- (1 1 0) Bi2SeO6 surface [Ccce], 8.0 Å thick film: DFT-HSE06 calculated band gap 4.03 eV
- CePa2Pu3N6 (cerium protactinium plutonium nitride) [C2/m]: DFT-HSE06 calculated band gap 0.00 eV
- BeSiP2 [Pna21]: DD-r²SCANH calculated band gap 2.02 eV
- LiLa4CoO8 [Cmmm]: r²SCAN+U calculated band gap 2.32 eV
- NaAuTe (sodium gold telluride) [P63/mmc]: DFT-HSE06 calculated band gap 0.17 eV
- TiSiO4 [I-4], (001) biaxial strain, ε∥ = +3%, ε⊥ = 0: HSE12s calculated band gap 5.81 eV
- La-Cu compound LaCu5 [F-43m]: optB86b-vdW calculated band gap 0.00 eV; vs experimental value: LaCu5 (Haucke compound, P6/mmm): band gap 0 eV (a metal, no gap)
- Cu2GeSb2S6 [Cm]: optB86b-vdW calculated band gap 0.89 eV
- CaLi4Si2S2 [P-3m1]: DFT-r2SCAN calculated band gap 1.00 eV
- Sc-Mg-Al compound Sc3MgAl2 [P4/mmm]: DFT-r2SCAN calculated band gap 0.00 eV
- Ir4SO3Cl4 [P3m1]: HSE06+D3 calculated band gap 2.35 eV
- Ti2N2S [P-3m1]: DFT-HSE06 calculated band gap 0.30 eV
- La-Fe-Sn compound La6Fe13Sn [I4/mcm]: DFT-r2SCAN calculated band gap 0.00 eV
- 1T-Sc2CCl2: DFT-HSE06 calculated band gap 1.63 eV
- NaLi2Bi3S6 [C2/m]: DFT-r2SCAN calculated band gap 1.79 eV
- RbYTe2O6 [Pnma]: r²SCAN+rVV10 calculated band gap 3.30 eV
- ordered In0.5Ga0.5S [R3m]: DFT-HSE06 calculated band gap 1.94 eV
- NaHgSb (sodium mercury antimonide) [P63mc]: DFT-HSE06 calculated band gap 0.00 eV
- Ba4Cu3 [C2/m]: DFT-HSE06 calculated band gap 0.00 eV
- ilmenite-type ZnGeO3 [R-3]: DFT-HSE06 calculated band gap 4.37 eV
- Ta-Cr-Mo compound Ta2CrMo [P4/mmm]: DFT-HSE06 calculated band gap 0.00 eV
- TaCu3S2Te2 [Cmm2], under uniaxial strain of -1.5% in the [010] direction: DFT-PBEsol calculated band gap 1.18 eV
- SrGa5 [P6/mmm], (11-20) surface, 11.4 Å film: HSEsol calculated band gap 0.00 eV
- KPdF3 (potassium palladium fluoride) [Pm-3m]: DFT-HSE06 calculated band gap 3.60 eV
- Ga2Ti2Sn2O9 (gallium titanium tin oxide) [Pbam]: DFT-HSE06 calculated band gap 2.17 eV
- SnAg2TeS2 [Cmc21]: DFT-HSE06 calculated band gap 1.10 eV
- ReMo2SSe5 [Cm], freestanding sheet, 1-layer-thick film: HSE06+D3(BJ) calculated band gap 0.00 eV
- Cs2TlI3 (cesium thallium iodide) [Immm]: r²SCAN+rVV10 calculated band gap 3.70 eV
- Ag2V2O7 (silver vanadium oxide) [Fdd2]: DFT-HSE06 calculated band gap 1.90 eV
- BaCu2Se2 (barium copper selenide) [P-3m1], (11-20)-oriented surface, 8.3 Å thick film: DFT-HSE06 calculated band gap 1.88 eV; vs experimental value: BaCu2Se2 (Pnma): optical gap 1.8 eV (roughly, at room temperature, by optical transmission and diffuse reflectance, on a polycrystal)
- La2Si2O7 [C2/m]: HSE12 calculated band gap 6.75 eV
- Tl3CmS3 [P21/m]: DFT-HSE06 calculated band gap 1.59 eV